rhombohedral MgGe2Zn2O5 (R3m, rhombohedral) was studied in DFT-PBEsol, where its E_form equals -1.3 eV/atom.

Within DFT-PBEsol, Hf8Co2MgAg (I4/mmm) is found to have an E_form of -0.2 eV/atom.

Measurements on Zn4Si2O7(OH)2·H2O (Imm2) find a formation enthalpy of -3865 kJ/mol for Zn4Si2H4O10 (298.15 K, melt solution calorimetry). orthorhombic Zn4Si2O7(OH)2·H2O (Imm2, orthorhombic) was studied in r2SCANh, where its E_form equals -1.9 eV/atom.

trigonal TlCaMnCl6 (P-3, trigonal) was studied in r2SCAN+U+rVV10, where its E_form equals -1.7 eV/atom.

Within r2SCAN+D4, monoclinic Cu2ZrI6 (Pc, monoclinic) is found to have an E_form of -0.7 eV/atom.

Within r2SCAN+rVV10, BaMg2Ir2 (P4/nmm) is found to have an E_form of -0.2 eV/atom.

Sc4GeSe3 (P2/c) was studied in DFT (r2SCAN), where its E_form equals -1.7 eV/atom.

Within DFT (r2SCAN), Sr2RhRuO6 (C2/m) is found to have an E_form of -2.0 eV/atom.